crystal, space group, case, method, remark, result, measured
orthorhombic Hf-Fe compound Hf3Fe, Cmcm, -, PBEsol, -, ΔE_f -0.16 eV/atom, -
C18H10Cl2O2S2, P-1, at 1 GPa, HSE06+D3, -, calculated band gap E_g 2.00 eV, "C18H10Cl2O2S2 (P-1) at ambient pressure: optical gap = 2.08 eV (295 K, optical spectroscopy)"
cubic U-Cu-Au compound UCu4Au, F-43m, -, r²SCAN, -, optical reflectivity R at 450 nm 54 %; optical reflectivity R at 550 nm 53 %; optical reflectivity R at 633 nm 47 %; optical reflectivity R at 650 nm 46 %, -
Pt(111) coating on rutile-type SiO2(110), -, -, r2SCAN+rVV10, this method failed a lab check: a work of adhesion's change between two substrates, interfacial work of separation 0.910 J m-2; adhesion work (no more than twice the surface energy of the metal) 0.911 J m-2; θ_c 124 °, -